Simulation summary

[GGA-PBEsol] rhombohedral Zr3N2 (R3m, No. 160), neutral vacancy on the N sublattice (site 1 of 2), 35-atom cell: electronic density of states near the Fermi level (within about 0.4 eV) = 0.629 states/eV per atom
[rVV10] rhombohedral Ca2GeI6 (R-3m, No. 166): lowest optical-branch frequency at the BZ center (negative for an imaginary mode) = 16.60 cm-1
[r²SCAN] tetragonal K2CdIn7 (P-4m2, No. 115): theoretical band gap = 0.0 eV
[r²SCAN+U] triclinic MgAl2VO6 (P1, No. 1), at 300 K: lattice component of thermal conductivity (κ_l) = 13 W m-1 K-1, lattice thermal conductivity κ_l in the absence of isotopic disorder = 13 W m-1 K-1, κ_L at 100 nm grain size = 8.2 W m-1 K-1, lattice contribution to the thermal diffusivity = 4.2 mm²/s, isochoric volumetric heat capacity = 3.10 MJ/(m³ K), C_v-weighted anharmonic phonon linewidth as % of frequency = 1.4
[r²SCAN] LaZn2Al4 (Cmmm): elastic shear modulus = 40.2 GPa, Young's modulus = 103 GPa, Poisson's coefficient ν = 0.29, density ρ = 4.77 g/cm^3, modulus of hydrostatic compression = 80.1 GPa, A^U = 0.91
[r²SCAN0] half-Heusler TiPtSn (F-43m, No. 216): atomic volume = 19 Å3/atom; vs lab value: volume 19.48 Å³/atom (diffraction)
[r²SCAN] beta-Ga2O3 (C2/m), C on O's site next to Ca on Ga's site (remark: the host may rearrange around C_O–Ca_Ga(+1)): metastable (2+/+) level relative to the valence band maximum = 1.51 eV
[r²SCAN] LaYTiO5 (P21/m), (001) surface: surface ionization potential = 6.1 eV
[r²SCAN+rVV10] LuS(100) grown on SrO(100): smallest cross-interface atomic separation = 2.34 angstrom, interface dipole barrier = 2.69 eV
[r²SCAN+D4] monoclinic Y6C2N (C2/m, No. 12): elastic shear modulus = 36 GPa, Young's modulus = 91 GPa
[r²SCAN+U] ZnV3O8 (Iba2), neutral Zn vacancy, Zn-rich: total magnetic moment change ΔM = -4 Bohr magnetons
[r²SCAN+rVV10] orthorhombic BaCdPo2 (Pnma, No. 62), (100) surface plane: surface energy γ = 0.5 J/m2